First-principles data

| Compound | System | observed | Method | Equilibrium volume at 300 K (SCPH, MLIP) [A^3/atom] | S_vib (300 K, SCPH, MLIP) [J/(mol K)] |
|---|---|---|---|---|---|
| NaCl-type silver monoiodide (AgI) | temperature: 300 | AgI (P6mm): volume = 34.45 Å³/atom (diffraction); AgI (iodargyrite, P63mc): standard entropy = 115.5 J/(mol K) (298 K) | PET-MAD, anharmonic (SCPH), at 300 K (on a structure that the potential relaxed and DFT didn't) | 29.99 | 116.2 |